r²SCAN+rVV10 run on Mo2 Se4 Ta1 Te2 [P3m1] finished: saturation magnetization = 0.048 T, spin polarisation P(E_F) = -22 %
r²SCAN+rVV10 run on Ag2 Br7 Cs2 Tl1 [I4/mmm] finished: shortest Ag–Br bond length = 2.64 Å, shortest Cs–Br bond length = 3.58 Å, shortest Tl–Br bond length = 3.61 Å
TM run on Mo1 N3 Y1 [P2₁/m] finished: harmonic average of the effective mass of holes over crystal directions = 0.738 m_e
LDA run on Be1 Mg4 O25 Si10 [Cmme] finished: optical permittivity ε_opt = 2.34, lowest optical phonon frequency at Γ = -32 1/cm, maximum zone-center phonon frequency with LO-TO splitting = 1252 1/cm
r²SCAN+rVV10 run on CaS2O3·6H2O [P-1] finished: conduction-band density-of-states effective mass = 0.78 m_e, CB effective density of states at 300 K = 1.7e+19 cm⁻³, energy separation between the two lowest conduction bands = 0.17 eV, m_h* = 45 m_e, valence band DOS mass = 22 m_e, effective DOS N_v (T = 300 K) = 2.6e+21 cm⁻³
r²SCAN+rVV10 run on Pt₂Si(101) (ThH2 type)/CuPd(110) interface finished: ideal work of separation = 2.95 J/m2, work of adhesion (limited to the metal's work of cohesion) = 2.95 J/m2, Young–Dupré contact angle = 59 degrees, equilibrium interfacial distance d_0 = 2.05 Å
r²SCAN run on Zr2InN [R-3m] finished: atomic volume = 17.5 Å³ per atom
r²SCAN+rVV10 run on (101̄)-oriented ordered LiIn₀.₅Al₀.₅Te₂ surface [C2] finished: surface energy = 0.47 J/m2
r²SCAN + spin-orbit coupling run on scotlandite (lead(II) sulfite) finished: r2SCAN gap with SOC = 3.16 eV
r²SCAN with HSE06 band edges run on Cd1 Cl1 S2 Sb1 [Pnma], oxygen substituting for chlorine, in the growth that favours it most (remark: further charges may be stable) finished: midgap formation energy = 1.28 eV
r²SCAN + spin-orbit coupling run on Ba2Ca2BiSbS [I4mm] (remark: The undoped crystal's own electrons and holes change the coefficient by 10 μV/K or more up to 10¹⁸ per cm³ at 600 K and up to 10¹⁹ at 900 K, and the second set's often at heavier doping and lower temperature too. Those values hang on the gap, and on giving electrons and holes the same relaxation time. r2SCAN usually makes a gap too narrow. HSE06 gives these bands a gap of 0.56 eV) finished: thermopower S (undoped, T = 600 K) = -29 uV/K, thermopower S (undoped, T = 900 K) = -34 uV/K
r²SCAN+rVV10 run on wolframite NiWO₄(120) with a monoclinic MoO₂(101̄) overlayer (remark: this method failed a lab check: work of separation) finished: ideal work of separation = 1.08 J/m2
r²SCAN+rVV10 shifted to the HSE06 gap run on Cu2RuO5 [P4mm] finished: refractive index at 589 nm (E ⊥ c) = 2.40, index of refraction for c-polarized light (589 nm) = 1.90
r²SCAN run on AgGaSeS [Cc] finished: Froehlich coupling parameter of the electron polaron = 0.354, binding energy of the electron polaron = 11 meV, polaronic electron mass = 0.15 m_e, Fröhlich polaron coupling constant for holes = 0.708, h⁺ polaron binding energy = 21 meV, average LO phonon energy = 30 meV
r²SCAN and r²SCAN+rVV10 run on ordered CdTe₀.₂₅Se₀.₇₅ [P4̄3m] (remark: signs depend on the cell's orientation) finished: lattice contribution to the linear electro-optic coefficient r41 = 0.63 pm/V
r²SCAN+rVV10 run on SnO₂(101) (rutile type)/Ag(111) interface (remark: this method failed a lab check: a work of adhesion's change between two substrates) finished: ideal work of separation = 1.27 J/m2, work of adhesion (limited to the metal's work of cohesion) = 1.27 J/m2, Young–Dupré contact angle = 89 degrees
r²SCAN run on Zr2BN [I41/amd] finished: B_0 = 209 GPa
r²SCAN run on Cu1 O1 Sc3 [Cmcm] finished: mean on-site force constant Φ_ii of Sc = 125 N/m, mean on-site force constant Φ_ii of Cu = 73 N/m, mean on-site force constant Φ_ii of O = 112 N/m
r²SCAN run on Ba7H12F2 [P-6] finished: atomic volume = 18.2 Å³ per atom
r²SCAN run on CmZnAl₃ [I4mm] finished: average Bader charge of Cm = 1.26 e, Bader partial charge averaged over Zn sites = -1.94 e, Bader partial charge averaged over Al sites = 0.23 e
r²SCAN run on (110)-oriented Fe1 Mn2 V3 surface [P4/mmm], 8.0 Å film (remark: doubtful) finished: mean nearest-neighbour (NN) spacing = 2.527 Å, separation of the film's two opposite outermost atomic planes = 6.511 Å, separation of the closest pair of atoms = 2.442 Å
HSE run on MgGa2SiN4 [Pmm2] finished: calculated minimum direct energy gap = 2.947 eV
r²SCAN with HSE06 band edges run on Al1 Ga1 Se6 Zn3 [R3], lithium substituting for zinc, in the growth that favours it most (remark: further charges may be stable) finished: midgap formation energy = 0.25 eV
r²SCAN run on Sc2Rh3Pt3 [Pmmm] finished: free-carrier plasma frequency = 5.63 eV, √⟨v_F²⟩ = 5.07 ×10⁵ m/s, λ × ρ_0 = 8.31 ×10⁻¹⁶ Ω m², lowest plasma frequency ω_p = 5.45 eV, largest principal value of ω_p = 5.77 eV, product of resistivity and electron mean free path along the most favourable axis = 7.87 ×10⁻¹⁶ Ω m²
r²SCAN run on Li2 S4 Sn1 Zn1 [Pc] finished: maximum polar-mode LO frequency ω_LO = 421 1/cm
r²SCAN run on Ir3 Sc5 [P4/ncc] finished: shear modulus μ = 30 GPa, modulus of elasticity in tension = 83 GPa
MN15-L run on CsCl-type cobalt monosilicide [Pm3̄m], spins ferromagnetic finished: N(E) within ~0.4 eV of E_F = 0.537 states/eV per atom, spin polarization around the Fermi energy = -64.73 %, maximum local spin moment = 0.911 μB
rigid-ion Morse (force field) run on α-quartz germania [P3₁21], -1.5% biaxial strain in the (0001) plane finished: atomic volume = 16.1 Å³ per atom; vs measured: unstrained GeO2 (P3121): volume = 13.54 Å³/atom (298 K, diffraction)
r²SCAN+rVV10 run on As1 I3 S24 [R3m] finished: As 4s PDOS per atom integrated over occupied states = 1.9, arsenic 4s band centre (filled states only, valence band top at zero) = -10.39 eV, As 4p PDOS per atom integrated over occupied states = 2.8, S 3p PDOS per atom integrated over occupied states = 4.1, I 5p PDOS per atom integrated over occupied states = 5.1, iodine 5p band centre (filled states only, valence band top at zero) = -1.63 eV
r²SCAN run on Ge1 Pt1 Sc1 [Pnma] finished: absorptive part of the interband relative permittivity at 0.5 eV = 33, absorptive part of the interband relative permittivity at 0.75 eV = 21, absorptive part of the interband relative permittivity at 1 eV = 24, absorptive part of the interband relative permittivity at 1.25 eV = 22, absorptive part of the interband relative permittivity at 1.5 eV = 18, absorptive part of the interband relative permittivity at 2 eV = 12
r²SCAN+rVV10 run on Ac2 Br1 Ir1 [R3̄m] finished: CIELAB lightness L* = 60, colour parameter a* = 2, b* = -2, CIELAB chroma = 3
r²SCAN run on gadolinium niobate (GdNbO₄) [I4₁/a], (001) facet, 8.3 Å film (remark: doubtful: it includes the strain energy of another functional's geometry) finished: surface energy = 0.94 J/m2